Simulation summary

CsNaHgF6 [#149] by r2SCAN -> density of states within about 0.2 eV of the Fermi energy 1.205 states/eV per atom
Ni3Au2In2 [R-3m], (0001) surface, 6.7 Å film by WC (remark: doubtful) -> density of states within about 0.2 eV of the Fermi energy 0.571 states/eV per atom
ReFe [#51] by HSE12 -> density of states within about 0.2 eV of the Fermi energy 0.555 states/eV per atom, average vF 5.873 10⁵ m/s
TaSnS2Se2 [#156] by rVV10 -> density of states within about 0.2 eV of the Fermi energy 0.568 states/eV per atom
Zr3Pt2RuZn3 [#189] by HISS -> density of states within about 0.2 eV of the Fermi energy 0.576 states/eV per atom
V5Cr [#123] by r2SCAN -> density of states within about 0.2 eV of the Fermi energy 1.466 states/eV per atom
WMo2ReS8, 2D slab, +2% uniaxial strain along a shortest lattice vector by r2SCAN -> density of states within about 0.2 eV of the Fermi energy 0.241 states/eV per atom, strain energy Es 3.810 meV/atom, uniaxial membrane stress (negative in compression) 2.187 N/m
V4HfSiN2 [#187] by HSE12s -> density of states within about 0.2 eV of the Fermi energy 0.506 states/eV per atom
LaCoAs [#109], on the lattice of LaRhAs by AM05+SOC -> density of states within about 0.2 eV of the Fermi energy 1.045 states/eV per atom, largest local spin magnetic moment μ_spin 0.416 μB, magnitude of the largest atomic orbital magnetic moment 0.050 μB
Ca2AuIn3 [#8] by HSE06 -> density of states within about 0.2 eV of the Fermi energy 0.304 states/eV per atom
LiVPt2 [#123] by PBEsol -> density of states within about 0.2 eV of the Fermi energy 0.691 states/eV per atom, average vF 4.593 10⁵ m/s, Hill-averaged shear modulus GH 86.30 GPa, VRH Young's modulus 211.7 GPa, C11 350.6 GPa, C12 71.56 GPa
SrCo2Ge2 [#139] by BLYP -> density of states within about 0.2 eV of the Fermi energy 0.520 states/eV per atom
BaZnSi3 [#107], on the lattice of BaZnAl3 by HSE06 -> density of states within about 0.2 eV of the Fermi energy 0.403 states/eV per atom
Hf4PdCu [P4/mmm] by rev-vdW-DF2 -> density of states within about 0.2 eV of the Fermi energy 0.614 states/eV per atom
TaVGe [P-62m] by HSE06 -> density of states within about 0.2 eV of the Fermi energy 0.145 states/eV per atom, spin polarization near the Fermi level -11.84 %, largest local spin magnetic moment μ_spin 1.681 μB
cubic CaRuO3 [#221] by PBEsol -> density of states within about 0.2 eV of the Fermi energy 0.612 states/eV per atom, spin polarization near the Fermi level 13.69 %, largest local spin magnetic moment μ_spin 0.771 μB
Au2Zn [I4/mmm] by WC -> density of states within about 0.2 eV of the Fermi energy 0.256 states/eV per atom, average vF 11.76 10⁵ m/s
Y6AlSn [#123] by r2SCAN -> density of states within about 0.2 eV of the Fermi energy 1.291 states/eV per atom
RhCo [R-3m] by PBEsol -> density of states within about 0.2 eV of the Fermi energy 1.548 states/eV per atom, average vF 3.534 10⁵ m/s, spin polarization near the Fermi level -15.93 %, largest local spin magnetic moment μ_spin 1.724 μB, energy relative to the C2/m phase 13.71 meV/atom
gamma′-Ni3Al by r2SCAN -> density of states within about 0.2 eV of the Fermi energy 0.555 states/eV per atom, average vF 3.164 10⁵ m/s, spin polarization near the Fermi level -62.70 %, largest local spin magnetic moment μ_spin 0.343 μB [experiment: ordered moment = 0.075 μB (cubic Cu3Au type (L1_2), for Ni, magnetisation)]
Li2LaNi [Cmcm], on the lattice of Mg2LaNi by HSE06 -> density of states within about 0.2 eV of the Fermi energy 0.598 states/eV per atom
Zr2Ir6B [Fm-3m], (111) surface, 18.6 Å film by rev-vdW-DF2 -> density of states within about 0.2 eV of the Fermi energy 0.421 states/eV per atom
Ca2LaN2 [#166] by r2SCAN -> density of states within about 0.2 eV of the Fermi energy 0.159 states/eV per atom
AuCu4Sb [#216] by r2SCAN -> density of states within about 0.2 eV of the Fermi energy 0.212 states/eV per atom
HfCoNiSi3 [#160], -1% biaxial strain in the (0001) plane by LDA -> density of states within about 0.2 eV of the Fermi energy 0.345 states/eV per atom, strain energy Es 2.573 meV/atom, direction-averaged in-plane stress σip (positive for tension) -2.708 GPa
V2MoGe2Si4 [#5], at 6 GPa by WC -> density of states within about 0.2 eV of the Fermi energy 0.484 states/eV per atom
CsKIn2Pb2 [P4mm] by r2SCAN (remark: doubtful: the k-mesh, or the interpolation on it, may be too coarse) -> density of states within about 0.2 eV of the Fermi energy 0.191 states/eV per atom
BaInPdCd [#160] by optB86b-vdW -> density of states within about 0.2 eV of the Fermi energy 0.657 states/eV per atom, average vF 4.229 10⁵ m/s
NbRh, (001) slab, about 11 Å thick, with Ta for the outermost Nb by BLYP -> density of states within about 0.2 eV of the Fermi energy 0.751 states/eV per atom
VZn3Ga3 [#166] by MS1 -> density of states within about 0.2 eV of the Fermi energy 0.254 states/eV per atom
InAlS2 [I4/mcm] by r2SCAN -> density of states within about 0.2 eV of the Fermi energy 0.035 states/eV per atom, Hill-averaged shear modulus GH 28.08 GPa, VRH Young's modulus 68.63 GPa, C11 73.04 GPa, C12 23.81 GPa, C13 12.83 GPa
Mn2CrCGe (100) surface [#140], 10.4 Å film by vdW-DF -> density of states within about 0.2 eV of the Fermi energy 0.719 states/eV per atom, spin polarization near the Fermi level 5.19 %, largest local spin magnetic moment μ_spin 3.020 μB